Simulation summary

ZnAu₆Ag₅ (C2/m, #12) | r²SCAN | volume 17.1 Å³/atom
HgCN2 (I-42d) | r²SCAN | volume 15.9 Å³/atom [lab value: HgCN2 (P21/c): volume = 15.25 Å³/atom (diffraction)]
Zr₄Hf₄CN (C2/m, #12) | PET-OMat-S (machine-learned potential) | volume 18.9 Å³/atom
Pa₂CeO₇ (R3̄m, #166) | r²SCAN | theoretical least direct gap with spin-orbit coupling 1.60 eV
Pd(111) on MgCO3(10−14) (calcite structure) | r²SCAN+rVV10 (remark: this method failed a lab check: a work of adhesion's change between two substrates) | work of separation 0.64 J/m² | work of adhesion (at most twice the metal's surface energy) 0.64 J/m² | contact angle 132 degrees
Hg₄Zn₂Se₃S₃ (P1, #1), at the lattice parameters of Cd₂Hg₄Se₃S₃ | r²SCAN (remark: without LO-TO splitting) | highest zone-center phonon 258 cm-1
Cr₅Mo₃ (Cmmm, #65) | r²SCAN | theoretical band gap 0.00 eV
trigonal BaZnO₂(011̄2)/cubic InP(100), lattice match 2 | r²SCAN+rVV10 | work of separation 1.37 J/m² | shortest distance across 2.15 Å | interface dipole -0.717 eV